Calculated properties

r2SCAN with HSE06 band edges run on Zn4O(AsO4)2 [P21/c], missing oxygen atom (VO), site 4e at 0.49 0.17 0.01 (remark: further charges may be stable) finished: emission FWHM at 300 K for hole capture in charge state 0 = 0.64 eV
DFT (r2SCAN) run on Zr4AgIn3 [I4/mmm] finished: calculated band gap E_g = 0.0 eV
DFT (r2SCAN) run on Ba2Mg6CuZn [Fm-3m] finished: reflectivity at 450 nm = 60 %, reflectivity at 550 nm = 57 %, reflectivity at 633 nm = 56 %, reflectivity at 650 nm = 56 %
r2SCAN+rVV10 run on SrCuSbTe3 [P21/m] finished: magnitude of the Cu quadrupole coupling constant = 13.4 MHz, highest nuclear quadrupole resonance frequency of copper = 6.73 MHz, electric field gradient V_zz at Sb = -6.23 ×10²¹ V/m², asymmetry parameter of the electric field gradient at Sb = 0.43, magnitude of the Sb quadrupole coupling constant = 81.8 MHz, highest nuclear quadrupole resonance frequency of antimony = 23.7 MHz
HSE12s run on MgPd3P [P21/m] finished: density of electronic states g(E) within roughly 0.2 eV on either side of the Fermi level = 0.320 states/eV per atom
DFT (r2SCAN) run on PdCu2Au2Zn2 [C2/m] finished: B_0 = 147 GPa
DFT (r2SCAN) run on UO3 [Pm-3m] finished: density ρ = 6.69 g cm⁻³, cohesive energy per atom = 6.72 eV per atom [experiment: density = 6.7 g/cm³ (δ, cubic)]
DFT-LDA run on W2Mo2SeTe7 [P3m1], +2% uniaxial strain along [1-100] finished: calculated band gap E_g = 0.3 eV
DFT (r2SCAN) run on CoInSn [Fddd] finished: PDOS(E_F) of cobalt 3d orbitals per eV per atom of Co = 0.93, PDOS(E_F) of indium 5s orbitals per eV per atom of In = 0.051, PDOS(E_F) of indium 5p orbitals per eV per atom of In = 0.21, PDOS(E_F) of tin 5s orbitals per eV per atom of Sn = 0.054, PDOS(E_F) of tin 5p orbitals per eV per atom of Sn = 0.20
r2SCAN+rVV10 run on RbAgPu2Cl8 [P2/m] finished: V/N = 30 A^3/atom
DFT (r2SCAN) run on In2Al3P4As [Imm2] finished: V/N = 23 A^3/atom
DFT (r2SCAN) run on La3Nb8O24 [C2/m], (001) surface, ending in 8 O over 4 Nb finished: workfunction = 4.5 eV
DFT (r2SCAN) run on Pd3Sn [Pmmn] finished: V/N = 16 A^3/atom [experiment: Pd3Sn (Pm-3m): volume = 15.71 Å³/atom (diffraction)]
hybrid DFT (HSE06) run on Ac2AlVO6 [C2/m] finished: magnitude of the largest V magnetic moment within atomic spheres = 1.50 μB
DFT (r2SCAN) run on VMnFe4 [P2/c] finished: PDOS(E_F) of vanadium 3d orbitals per eV per atom of V = 0.85, PDOS(E_F) of manganese 3d orbitals per eV per atom of Mn = 0.61, PDOS(E_F) of iron 3d orbitals per eV per atom of Fe = 0.44
AM05 run on BaSrAgAuO4 [P-1] finished: mixing energy relative to Sr2AgAuO4 and Ba2AgAuO4 in the C2/m structure = 2.534 meV per atom